* KNbTeO6 (Pnma): r²SCAN crystallographic density D$_x$ 4.34 g/cc, E$_{compound}$ − E$_{competing}$ phases -59 meV per atom, cohesive energy 4.99 eV atom⁻¹
* ordered Mg$_{0.5}$Zn$_{0.5}$O (P4/mmm), +2.4% (110) biaxial strain: LDA calculated electronic band gap 1.37 eV; vs expt.: Mg0.5Zn0.5O (alloy, P63mc): band gap 4.5 eV (film)
* InAlN2 (P3m1): GW (G0W0 from PBE) calculated smallest direct gap 1.855 eV; vs expt.: Al0.5In0.5N (alloy, wurtzite, P63mc): optical gap 2.56 eV (film, sputtered on sapphire, degenerate n-type 10^20-10^21 cm-3, Burstein-Moss shifted)
* Sr$_2$SiP$_4$ (I$\bar{4}$2d): r²SCAN crystallographic density D$_x$ 3.24 g/cc, E$_{compound}$ − E$_{competing}$ phases -1 meV per atom, cohesive energy 4.02 eV atom⁻¹